We ran DD-r2SCANH with spin-orbit coupling on Mg2TeSe in R3m and found that its excess of the least direct gap over the band gap by DD-r2SCANH is 0.00 eV. In the lab, unstrained WIr (Pmma) shows a volume of 14.78 Å³/atom (diffraction). We ran hybrid DFT (HSE06) on B19 WIr (-2.25% biaxial strain parallel to (010)) and found that its volume is 14.3 Å³ per atom. When the scheelite SrWO4 (101) surface (outermost layer Sr, subsurface O, from the bulk band edges) is calculated with hybrid DFT (HSE06), the surface electron affinity is 0.75 eV. When Cs2Pb2O3 in I2_13, no. 199 is calculated with DFT (r2SCAN), the static permittivity is 9.2.